DFT results

[LDA] 3R-CuInO2: volume per atom = 13 A^3/atom [measured: volume 13.60 Å³/atom (diffraction)]
[PBEsol] TiAl3-type Pt3V: volume per atom = 14 A^3/atom [measured: volume 14.36 Å³/atom (diffraction)]
[r2SCAN] GdPt3Si (P4mm): volume per atom = 18 A^3/atom
[r2SCAN] F2HK (C2): volume per atom = 13 A^3/atom [measured: F2HK (I4/mcm): volume 13.68 Å³/atom (diffraction)]